R-3c Al2O3(0001) on P-6m2 InSe(0001) by r2SCAN+rVV10 → work of separation 0.390 J/m^2, shortest film–substrate distance 2.84 angstrom, interface dipole Δ 0.324 eV
Ca$_2$Pd$_5$In in I4/mmm by r²SCAN → unscreened free-carrier plasma energy ħω_p 3.73 eV, −ε$_1$/ε$_2$ at 633 nm 0.11, solar absorptance of an opaque sample 43 %, luminous transmittance of a 10 nm thick film 24 %, spectral width of the hyperbolic regime 0.00 eV, average imaginary part of the interband relative permittivity (800–2500 nm) 30
CaMgF$_4$ in C2/c, T = 300 K by r²SCAN → phonon thermal conductivity in the a direction inside one 100 nm grain 4.1 W/m·K, grain-interior phonon thermal conductivity parallel to b at 100 nm grain size 2.9 W/m·K, phonon thermal conductivity in the c direction inside one 100 nm grain 4.0 W/m·K
La3P2Se in Immm by r2SCAN+rVV10 → mean net atomic charge of La from Bader analysis 1.67 e, mean net atomic charge of P from Bader analysis -1.80 e, mean net atomic charge of Se from Bader analysis -1.40 e
La$_2$Pd$_5$Zn$_{12}$ in R$\bar{3}$m by r²SCAN → interband imaginary permittivity ε″ at 3 eV 9.0, interband imaginary permittivity ε″ at 5 eV 6.2
La2Ni4AgP3 in P-4m2 by r²SCAN → bulk modulus K 136 GPa
SnGeTe$_3$ in P$\bar{3}$1m by r2SCAN+rVV10 → optical dielectric constant (real part, 633 nm) 12, ε″(633 nm) 11
Sn3S4 in R-3m by r2SCAN + SOC (remark: The undoped crystal's own electrons and holes change the coefficient by 10 μV/K or more up to 10²¹ per cm³ at 300 K, up to 10²¹ at 600 K and up to 10²¹ at 900 K, and the second set's often at heavier doping and lower temperature too. Those values hang on the overlap, and on giving electrons and holes the same relaxation time. r2SCAN can close a real gap. HSE06 gives these bands no gap) → equilibrium electron-hole pair density of the undoped crystal at room temperature 8.9e+20 per cm³, equilibrium electron-hole pair density of the undoped crystal at 600 K 1e+21 per cm³, equilibrium electron-hole pair density of the undoped crystal at 900 K 1.2e+21 per cm³
Gd$_3$BiSn$_4$O$_{14}$ in R$\bar{3}$m by r²SCAN → V$_{zz}$(Gd) -19.5 ×10²¹ V/m², η$_Q$(Gd) 0.09, magnitude of e²qQ/h at the Gd site 599 MHz, highest-frequency Gd NQR line 300 MHz, V$_{zz}$(Bi) -20.8 ×10²¹ V/m², η$_Q$(Bi) 0.00
Ca$_2$La$_2$Ir in P2/m, point defect Pt$_{\mathrm{Ir}}$, 1 out of 6 by v2-sregTM → density of states within about 0.4 eV of the Fermi energy 1.011 states/eV per atom
Hf$_5$Co$_4$In in P4/mmm by r²SCAN → product of resistivity and electron mean free path along the least favourable axis 340 ×10⁻¹⁶ Ω m²
GeSi$_{10}$C in P3m1, (0001) biaxial strain, ε = -2% by MACE-MPA-0 (machine-learned potential) → lowest zone-centre optic mode frequency (negative when imaginary) 58.00 cm^-1
Y$_6$ScSe$_8$ in Fm$\bar{3}$m by r2SCAN+rVV10 → bulk modulus K 76 GPa
Bi$_2$Rh$_2$O$_7$ pyrochlore by r²SCAN → net spin magnetic moment including spin–orbit interaction 0.42 μB per formula unit
CaNbNO$_2$ in P4mm by GGA-PBEsol (remark: doubtful) → reciprocal of the direction-averaged inverse hole effective mass 0.617 m_0
Pb$_4$Te$_2$SeS in P2/m by r2SCAN+rVV10 → formation energy relative to the convex hull 17 meV per atom, E$_{coh}$ 3.46 eV/atom, ρ$_{calc}$ 8.08 g/cc, ΔE$_f$ with SOC -0.460 eV/atom
Fr$_2$AgBiCl$_6$ in Fm$\bar{3}$m by r2SCAN+rVV10 → energy spacing of the two uppermost valence bands 0.64 eV
Ru$_3$PtGa$_4$ in R$\bar{3}$m by SevenNet-l3i5 (machine-learned potential) → lowest zone-centre optic mode frequency (negative when imaginary) 68.09 cm^-1
Ba6Pt2Au in P-31m by r2SCAN+rVV10 → optical dielectric constant (real part, 633 nm) -5.2, ε″(633 nm) 8.1
EuYb$_2$SbBr$_3$ in P4/mmm by HSE → theoretical lowest direct bandgap 1.03 eV
rhombohedral germanium(II) telluride by optB88-vdW (remark: without LO-TO splitting) → highest optical phonon frequency at Γ 148 cm^-1; vs experiment: highest zone-centre phonon 122 cm⁻¹ (rhombohedral, A1 mode, Raman)
AlVSbO$_6$ in P4$_2$nm, T = 600 K by r2SCAN+U → phonon thermal conductivity in the a direction inside one 100 nm grain 6.2 W/m·K, grain-interior phonon thermal conductivity parallel to b at 100 nm grain size 6.2 W/m·K, phonon thermal conductivity in the c direction inside one 100 nm grain 6.7 W/m·K
BaGeAs$_2$O$_8$ in C2/m, (001) biaxial strain, ε = +0.8% by HSE06+BSE → binding energy E$_{bind}$ of the lowest momentum-direct exciton 0.755 eV, lowest bright exciton energy 4.228 eV, power reflection coefficient at 589 nm 9.340 %, RI at 589 nm 1.880
hexagonal C (0001)/tetragonal CsN$_3$ (100) stack by r2SCAN+rVV10 (remark: this method failed a lab check: work of separation) → work of separation 0.250 J/m^2
alpha-manganese monoarsenide in P6$_3$/mmc by r²SCAN → Drude plasma frequency 5.11 eV, RMS Fermi velocity 6.67 ×10⁵ m/s, λ × ρ$_0$ 13.4 ×10⁻¹⁶ Ω m², ω$_p$,min 4.98 eV, plasma frequency along the direction where it is highest 5.36 eV, ρ × λ (best axis) 11.9 ×10⁻¹⁶ Ω m²; vs experiment: plasma energy 3.03 eV (polycrystal, optical measurement)
Cs2PbCeSe4 in P2/m by r2SCAN+rVV10 → Ce 4f electron count per atom (filled states) 1.0, Ce 4f-band center vs. VBM (occupied states) -0.93 eV, Se 4p electron count per atom (filled states) 4.7, Se 4p-band center vs. VBM (occupied states) -1.63 eV
BiPdO$_3$ in P2$_1$/m by r2SCAN shifted to the HSE06 gap → real part of the refractive index for E ∥ b at 589 nm 3.94, index of refraction at 4° to the a-axis for a wavelength of 589 nm 4.00, refractive index (589 nm, nearly ⊥ ab plane) 4.19
monoclinic PrNbO$_4$ (110) deposited on cubic Si (111), fit 3 by r2SCAN+rVV10 with HSE06 band edges (remark: 4f levels left out) → band offset VBM(PrNbO$_4$) − VBM(Si) -2.16 eV, band offset CBM(PrNbO$_4$) − CBM(Si) 1.96 eV
nickel(II) chromate in Cmcm by r2SCAN+DMFT at 600 K with no U on the anions, paramagnetic, at long wavelengths → long-wavelength index of refraction from dynamical mean-field theory 2.46
BAlIn2N3P in Amm2 by r²SCAN (remark: doubtful) → reciprocal of the direction-averaged inverse hole effective mass 0.512 m_0
ordered Sc$_{0.2}$In$_{0.8}$N in P3m1 by r²SCAN → magnetic moment 0.00 Bohr magnetons per atom
DyCuS$_2$ in Pnma, T = 300 K by r²SCAN → phonon thermal conductivity in the a direction inside one 100 nm grain 1.1 W/m·K, grain-interior phonon thermal conductivity parallel to b at 100 nm grain size 1.9 W/m·K, phonon thermal conductivity in the c direction inside one 100 nm grain 1.2 W/m·K